wurtzite cadmium telluride | r²SCAN+rVV10 | shear modulus μ 13 GPa | Young's modulus 36 GPa [expt.: CdTe (F-43m): shear modulus 14.2 GPa, Young's modulus 36.5 GPa (polycrystal, 298 K, hot-pressed)]
PdGeF6 in R-3 | r²SCAN | shear modulus μ 27 GPa | Young's modulus 65 GPa
IrZnIn in Pmmm | r²SCAN | shear modulus μ 59.3 GPa | Young's modulus 155 GPa | Poisson ratio (ν) 0.31 | density ρ 10.9 g/cm^3 | inverse volume compressibility 130 GPa | universal elastic anisotropy index 1.6
manganese(II) orthosilicate in Fd-3m | r²SCAN+U | shear modulus μ 80 GPa | Young's modulus 209 GPa [expt.: Mn2SiO4 (olivine, Pnma): shear modulus 54 GPa (single crystal, 298 K, isotropic average)]
PaIr3B2 in P6/mmm | r²SCAN | shear modulus μ 164 GPa | Young's modulus 412 GPa
LiCa2ReN4 in P21/m | r²SCAN | shear modulus μ 34.6 GPa | Young's modulus 92.7 GPa | Poisson ratio (ν) 0.34 | density ρ 5.16 g/cm^3 | inverse volume compressibility 95.0 GPa | universal elastic anisotropy index 11
BaHBr in P4/nmm | r²SCAN | shear modulus μ 18 GPa | Young's modulus 45 GPa
H-lanthanum borate in P21/m | r²SCAN | shear modulus μ 45 GPa | Young's modulus 119 GPa
Dy5Ru19P12 in P-62m | r²SCAN | shear modulus μ 95.1 GPa | Young's modulus 250 GPa | Poisson ratio (ν) 0.31 | density ρ 9.72 g/cm^3 | inverse volume compressibility 224 GPa | universal elastic anisotropy index 0.28
Mn3(SeO3)4 in P21/c | r²SCAN+U | shear modulus μ 38 GPa | Young's modulus 92 GPa
Rh3In3Bi4 in Im-3m | r²SCAN+rVV10 | shear modulus μ 24 GPa | Young's modulus 66 GPa
RbSn2Br5 in I4/mcm | r²SCAN+rVV10 | shear modulus μ 10.3 GPa | Young's modulus 25.4 GPa | Poisson ratio (ν) 0.23 | density ρ 4.71 g/cm^3 | inverse volume compressibility 15.5 GPa | universal elastic anisotropy index 0.34
La2HfN2Te2 in I4/mmm | r²SCAN | shear modulus μ 47.3 GPa | Young's modulus 112 GPa | Poisson ratio (ν) 0.19 | density ρ 7.66 g/cm^3 | inverse volume compressibility 35.2 GPa | universal elastic anisotropy index 4.0
Y3PtAg2 in P-3m1 | r²SCAN | shear modulus μ 33.1 GPa | Young's modulus 88.0 GPa | Poisson ratio (ν) 0.33 | density ρ 8.25 g/cm^3 | inverse volume compressibility 87.2 GPa | universal elastic anisotropy index 0.03
CaMn2Bi2 in P-3m1 | r²SCAN+rVV10 | shear modulus μ 23.6 GPa | Young's modulus 60.0 GPa | Poisson ratio (ν) 0.27 | density ρ 6.82 g/cm^3 | inverse volume compressibility 43.6 GPa | universal elastic anisotropy index 0.46 [expt.: bulk modulus 38.6 GPa (trigonal La2O3-type, single crystal, 296 K, single-crystal XRD compression curve)]
Sc3Fe in Cmcm | r²SCAN | shear modulus μ 35.4 GPa | Young's modulus 89.0 GPa | Poisson ratio (ν) 0.26 | density ρ 3.81 g/cm^3 | inverse volume compressibility 60.8 GPa | universal elastic anisotropy index 0.28
Sr3Au2 in P4/mbm | r²SCAN | shear modulus μ 13.6 GPa | Young's modulus 36.0 GPa | Poisson ratio (ν) 0.33 | density ρ 6.76 g/cm^3 | inverse volume compressibility 34.5 GPa | universal elastic anisotropy index 0.24
PbRuF6 in P-1 | r²SCAN | shear modulus μ 11 GPa | Young's modulus 30 GPa
Sr6MgIn5 in Immm | r²SCAN | shear modulus μ 17.6 GPa | Young's modulus 43.8 GPa | Poisson ratio (ν) 0.25 | density ρ 4.61 g/cm^3 | inverse volume compressibility 28.8 GPa | universal elastic anisotropy index 2.5
yttrium carbodiimide in C2/m | r²SCAN | shear modulus μ 46 GPa | Young's modulus 122 GPa
HfZrTiRh in Imm2 | r²SCAN | shear modulus μ 50.1 GPa | Young's modulus 134 GPa | Poisson ratio (ν) 0.33 | density ρ 9.49 g/cm^3 | inverse volume compressibility 133 GPa | universal elastic anisotropy index 0.13
Cd5P2I4 in C222 | r²SCAN+rVV10 | shear modulus μ 11 GPa | Young's modulus 30 GPa
Rb2CdP2O7 in P21/c | r²SCAN | shear modulus μ 15.2 GPa | Young's modulus 40.0 GPa | Poisson ratio (ν) 0.31 | density ρ 3.63 g/cm^3 | inverse volume compressibility 33.9 GPa | universal elastic anisotropy index 0.78
CdZnAs4 in P21/c | r²SCAN+rVV10 | shear modulus μ 27 GPa | Young's modulus 70 GPa